First-principles data

r²SCAN+rVV10 predicts that TeO2 (space group P212121) has a volume per atom of 14.5 Å³ per atom. Experiment gives it a volume of 15.23 Å³/atom (diffraction).
revPBE gives Lu (space group P63/mmc) (+1% biaxial strain in the (0001) plane) a near-Fermi-level density of states (DOS, window half-width ≈ 0.2 eV) of 1.616 states/eV per atom and a mean magnitude of the group velocity on the Fermi surface of 3.124 10⁵ m/s.
r²SCAN+rVV10 predicts that monoclinic CsMn4AsTe3 (space group C2/m) has a largest site-resolved magnetic moment of 4.19 μ_B, a saturation magnetization of 0.00 T and a lowest energy among non-FM spin configurations, referenced to FM of -374.4 meV per magnetic atom.
r²SCAN+rVV10 predicts that tiemannite (mercury selenide) has a formation energy per atom of -0.23 eV atom⁻¹. In experiments on HgSe (F-43m), the formation enthalpy is -58.6 kJ/mol (sphalerite).
MS2 gives ZnCdSe2 (space group P-4m2) (remark: doubtful: it includes the strain energy of another functional's geometry) an E_mix (ref. ZnSe and CdSe, both F-43m) of 14.33 meV/atom.
r2SCAN gives orthorhombic Re2FeB2 (space group Immm) a K_0 of 344 GPa.
HSE06 predicts that BPO4 (space group Pc) has a calculated band gap E_g of 9.17 eV.
PBEsol predicts that tetragonal TaIrAl2 (space group I-4m2) (-2.4% axial strain in the [110] direction) has a DOS at the Fermi level of 0.556 states/eV per atom, a mean magnitude of the group velocity on the Fermi surface of 3.576 10⁵ m/s, a total energy per atom referenced to zero strain of 7.619 meV/atom and a uniaxial tensile stress (negative in compression) of -6.878 GPa.
r2SCAN gives hexagonal Nb3Cr3BP2 (space group P-62m) a K_0 of 251 GPa.
PBE+D3(BJ) gives a sheet of Al2SeS (space group R3m) (1 layer) a cleavage energy E_cl of 0.28 J m⁻².
VASP (PBEsol) predicts that WSe2 with 10^18 titanium dopant atoms per cubic centimetre, synthesized at 1100 °C with the anion share set to 0.1 has an acceptor level E_A of 0.195 eV, a decimal logarithm of the solubility in atoms per cubic centimetre of 19.67 and a supersaturation Δμ of -0.564 eV.
PBE predicts that orthorhombic Cs4Pt3Cr3S8 (space group Cmm2) has a largest site-resolved magnetic moment of 2.97 μ_B, a saturation magnetization of 0.00 T and a lowest energy among non-FM spin configurations, referenced to FM of -175 meV per magnetic atom.
PBEsol predicts that tetragonal LiMgIn (space group I4mm) (wavelength: 800, thickness: 10) has a b* of -3, a C* value in CIELAB colour space of 5, a solar absorptance of a flat surface of 24 %, a visible light transmittance of a film 10 nm thick of 12 %, a photon-energy span of the hyperbolic band of 0.31 eV and a ΔR between polarizations at 800 nm of 14 points.
PET-OMat-S (machine-learned potential) gives a sheet of trigonal WSSe (space group P-3m1) (layer number N = 1) (remark: doubtful: it includes the strain energy of another functional's geometry) a cleavage energy E_cl of -0.16 J m⁻².
PBE predicts that trigonal GaSbBP3 (space group P3m1) has a volume per atom of 20.3 Å³ per atom.
r2SCAN predicts that orthorhombic As2O (space group Pmmn) has a crystal density of 4.07 g/cc, a crystal binding energy relative to isolated atoms of 3.28 eV atom⁻¹ and a total DOS at the Fermi energy of 0.028 per eV per atom.
PBE gives the Cl_{O} defect (site 1 of 8) in monoclinic Hf2ZrTiO8 (space group Pm) (1 out of 16) a total spin magnetic moment of the cell of 0.997 μ_B and a largest local spin magnetic moment μ_spin of 0.130 μ_B.
r2SCAN predicts that orthorhombic FeSbSe (space group Pmn21) has a largest site-resolved magnetic moment of 1.45 μ_B, a saturation magnetization of 0.00 T, a magnitude of the spin polarization at the Fermi level of 0.0 % and a lowest energy among non-FM spin configurations, referenced to FM of -43 meV per magnetic atom.
PET-OMAD-S (machine-learned potential) predicts that cubic ZrCu2Zn (space group Fm-3m) has a K_0 of 127 GPa.
G0W0@r²SCAN gives trigonal Ga2(BO3)F3 (space group P31c) a calculated difference between the direct and fundamental G0W0 band gaps without excitonic effects of 0.13 eV.
r²SCAN+rVV10 predicts that trigonal TlC8F (space group P3) (spin polarization neglected) has a crystal density of 4.47 g/cc and a crystal binding energy relative to isolated atoms of 6.84 eV atom⁻¹.
r²SCAN+D3(BJ) predicts that a sheet of monoclinic H4MgCdO4 (space group C2/m) (2-layer stack) has a vertical distance between the top and bottom atoms of 8.743 Å and an average interlayer spacing of 4.598 Å.
r²SCAN+D4 with independent particles and HSE06's gap gives tetragonal copper(I) tetraiodomercurate(II) (space group I-4) (gap: HSE06, wavelength: 589, thickness: 500) a high-frequency dielectric constant ε_∞ in the independent-particle approximation of 5.84.
PBEsol gives the Ag_{Rh} defect (14-fold site) in rhombohedral Li2ZrRh4Bi (space group R-3m) (25% Ag substitution) a near-Fermi-level density of states (DOS, window half-width ≈ 0.4 eV) of 0.418 states/eV per atom.
r2SCAN predicts that tetragonal Ca2Cu3O4Cl2 (space group I4/mmm) has a calculated band gap E_g of 0.75 eV.
PBEsol gives cubic Cd4H5F3 (space group P-43m) (remark: doubtful: it includes the strain energy of another functional's geometry) an E_mix (ref. CdF2 and CdH2, both Fm-3m) of -3.922 meV/atom.
r2SCAN predicts that trigonal Sr7ClF13 (space group P3) (remark: without LO-TO splitting) has an ω_max(Γ) of 383 cm^-1.
a learned potential, which relaxed it where DFT didn't predicts that triclinic Cu2HgC4N4 (space group P-1) has a volume of the structure optimised with an ML potential alone of 16.95 Å³ per atom, an E_form (relaxed and evaluated with an ML potential) of 0.472 eV atom⁻¹ and an E_hull (ML potential only, no DFT relaxation) of 488 meV/atom.
HSE06 predicts that tetragonal indium oxyfluoride (space group P42/m) has a calculated band gap E_g of 3.13 eV.
r2SCAN predicts that orthorhombic MnSiP (space group Cmce) has a magnetic moment of 0.00 μB/atom.
SevenNet-l3i5 (machine-learned potential) gives tetragonal Ti2RuCu (space group P4/mmm) (remark: without LO-TO splitting) an ω_max(Γ) of 269 cm^-1.
LDA predicts that a sheet of O1-NiO2 (space group P-3m1) (2 layers) has a cleavage energy E_cl of 0.40 J m⁻².